When TlCuFeSe2 (I-4m2, No. 119) is calculated with DFT-r2SCAN, the energy above hull (E_hull) is 45 meV per atom, the cohesive energy Ec is 3.49 eV atom⁻¹, the theoretical density is 7.20 g/cc and the formation energy with SOC is -0.317 eV atom⁻¹. When PbCdSn2Se4 (P2/m) (+1.6% biaxial strain in the (001) plane) is calculated with DFT-r2SCAN, the longest Cd bond length in the first coordination shell is 2.945 Å and the ε⊥ (normal to the (001) plane) is -1.720 %. We ran DFT-r2SCAN on SrSO4 (Cmcm, No. 63) and found that its incompressibility is 58 GPa. As measured, SrSO4 (celestite, Pnma) has a bulk modulus of 81.9 GPa (isotropic polycrystal average). When the orthorhombic Sb2S3 (100)/rhombohedral NaHoS2 (10-14) interface is calculated with r2SCAN+rVV10 with HSE06 band edges (remark: 4f levels left out), the valence-band edge of Sb2S3 above that of NaHoS2 is -0.07 eV and the conduction-band edge of Sb2S3 above that of NaHoS2 is -1.40 eV. When LaScNi2Si2 (P-3m1) is calculated with DFT-r2SCAN, the superconducting gap Δ is 0.037 meV, the London penetration length is 61 nm, the coherence length ξ is 2000 nm, the γ (with electron-phonon mass enhancement) is 8.0 mJ/(K² mol of formula units), the electronic density of states N(EF) for both spin directions is 0.41 per eV per atom and the Drude plasma energy is 3.8 eV. We ran r2SCAN+rVV10 on C9H10N2 (P21) and found that its NN H–N separation is 1.02 Å, its NN C–H separation is 1.08 Å and its NN C–N separation is 1.37 Å. When Li7H5O (Cmcm, No. 63) is calculated with DFT-r2SCAN, the atomic volume is 8.2 A^3/atom. We ran r2SCAN+rVV10 on RbTmS2 (R-3m) (at 600 K) and found that its a-axis lattice thermal conductivity is 2.6 W/mK, its κL,b is 2.6 W/mK and its lattice thermal conductivity along [001] is 1.5 W/mK. We ran DFT-r2SCAN on CeGdPd2P2 (P-3m1) and found that its Ce magnetic moment is 0.98 μ_B, its Gd magnetic moment is 7.05 μ_B, its Pd magnetic moment is -0.03 μ_B and its P magnetic moment is -0.04 μ_B. We ran DFT-r2SCAN on Sr11(CN2)2N6 (P42/mnm, No. 136) and found that its formation energy is -0.81 eV atom⁻¹. When NaAlVCl6 (P-31c, No. 163) is calculated with r2SCAN+U, the electric field gradient (EFG) Vzz at sodium nuclei is -0.25 ×10²¹ V/m², the Na quadrupolar asymmetry parameter ηQ is 0.00, the unsigned quadrupole coupling constant (QCC) of Na is 0.617 MHz, the max. NQR freq. (Na) is 0.309 MHz, the electric field gradient (EFG) Vzz at aluminum nuclei is 0.046 ×10²¹ V/m² and the Al quadrupolar asymmetry parameter ηQ is 0.08. We ran DFT-r2SCAN on NaLi4Sc6Cr3O6(CO3)10 (P1, No. 1) and found that its atomic volume is 10.3 A^3/atom. We ran r2SCAN+U on Ca2FeRhO6 (P-1, No. 2) and found that its electric field gradient (EFG) Vzz at rhodium nuclei is 2.95 ×10²¹ V/m² and its Rh quadrupolar asymmetry parameter ηQ is 0.67. We ran DFT-r2SCAN on Sr4PtTi3O12 (P4/m) and found that its energy above hull (E_hull) is 0.0 meV per atom, its cohesive energy Ec is 6.08 eV atom⁻¹, its theoretical density is 6.10 g/cc and its formation energy with SOC is -3.033 eV atom⁻¹. When YbNiGe2 (Immm, No. 71) is calculated with DFT-r2SCAN, the atomic volume is 17.4 A^3/atom. Experiment gives it a volume of 16.98 Å³/atom (293 K, diffraction). We ran DFT-r2SCAN on Hf3SnO8 (P2, No. 3) (remark: signs depend on the cell's orientation) and found that its d34 is -3.8 pC/N and its d36 is 0.9 pC/N. We ran DFT-r2SCAN on NdMn12 (I-4m2) and found that its ε″ (interband, 3 eV) is 14 and its ε″ (interband, 5 eV) is 8.2. When SrLaAgTe2Se (Cmcm, No. 63) is calculated with r2SCAN+rVV10, the incompressibility is 44 GPa. We ran DFT-r2SCAN on TiMoN2 (P-6m2, No. 187) and found that its atomic volume is 9.7 A^3/atom. We ran r2SCAN+U on Cs7Ni4F15 (P21/c, No. 14) and found that its average Bader charge of Cs is 0.91 e, its average Bader charge of Ni is 1.46 e and its average Bader charge of F is -0.82 e. We ran r2SCAN+rVV10 on La4SnBiSe2 (P2/m, No. 10) and found that its DOS(EF) is 0.32 per eV per atom. When TiW2NbCo8 (P3m1, No. 156) is calculated with DFT-PBEsol, the atomic volume is 11.8 A^3/atom. We ran DFT-r2SCAN on TiPd3Si3 (C2/c, No. 15) and found that its net magnetic moment μ is 0.00 μB per atom. We ran B1WC on Cs2MnF6 (P-3m1) (+2% biaxial strain in the (0001) plane) and found that its net magnetic moment μ is 0.33 μB per atom. When AgMn2AlTe4 (C2, No. 5) (element: Mn) is calculated with r2SCAN+U+V, the average linear-response Hubbard U (r2SCAN) is 4.56 eV and the metal–ligand ⟨V⟩ (LR, r2SCAN) is -0.07 eV. When OsOBr2 (Immm, No. 71) is calculated with r2SCAN+rVV10, the NN Os–O separation is 1.85 Å and the NN Os–Br separation is 2.53 Å. We ran DFT-r2SCAN on a (001)-oriented surface of CeOs4B4 (P42/n, No. 86) (Os2B2-terminated, with Ce beneath) and found that its perpendicular relaxation of the outermost osmium atoms away from the slab's central plane is -0.18 Å and its perpendicular relaxation of the outermost boron atoms away from the slab's central plane is -0.16 Å. We ran DFT-r2SCAN on Ca2InSn5 (Pbam, No. 55) and found that its formation energy is -0.37 eV atom⁻¹. When AgZnInSe3 (Cm, No. 8) is calculated with r2SCAN+rVV10 and r2SCAN, the max. thickness-shear k² is 1.9 %, the max. e31,f (clamped film) is 0.23 C/m2 and the maximum piezoelectric energy-harvesting figure of merit (FOM) is 0.6 GPa. When K3PbRh3O8 (R-3m, No. 166) is calculated with DFT-r2SCAN, the formation energy is -1.24 eV atom⁻¹. We ran HSE06+D3 on ordered W0.25Mo0.75Se2 (P-6m2, No. 187) and found that its net magnetic moment μ is 0.00 μB per atom. When MgHf6B8C3 (P-3m1, No. 164) is calculated with r2SCAN+rVV10, the elastic shear modulus is 186 GPa and the Young's modulus E is 436 GPa.